In the gas phase, argon (Ar) has an ionization potential of 15.76 eV as a free atom. The ionization potential of the neodymium (Nd) atom is 5.53 eV. In the gas phase, selenium (Se) has an ionization potential of 9.75 eV as a free atom. For Cm, the ionization potential is 5.99 eV.